Task: estimate the DFT-r2SCAN result for Ba3Lu4O9 [R3].
Answer: electron band mass 0.58 m₀

Q: What does DFT-PBEsol give for CrVO4-type indium vanadate (strained +2.25% in shear between [010] and [001]) (remark: without LO-TO splitting)?
A: The highest phonon wavenumber at q = 0 (without LO–TO splitting) is 929 1/cm.
Experimentally, unstrained InVO4 (Cmcm) has a highest zone-centre phonon of 918 cm⁻¹ (Raman).

Q: What does r2SCAN+rVV10 give for amorphous aluminum yttrium oxide (Al<sub>0.79</sub>Y<sub>0.21</sub>O<sub>1.5</sub>) (remark: a learned potential made the glass)?
A: The ⟨Z*⟩ of Al is 2.73 e, the ⟨Z*⟩ of O is -1.94 e and the ⟨Z*⟩ of Y is 3.60 e.

Task: estimate the PET-OMAD-S (machine-learned potential) result for GaBP<sub>2</sub> [P3m1, no. 156] (+1% uniaxial strain parallel to [1-100]).
Answer: volume per atom 15.6 Å^3/atom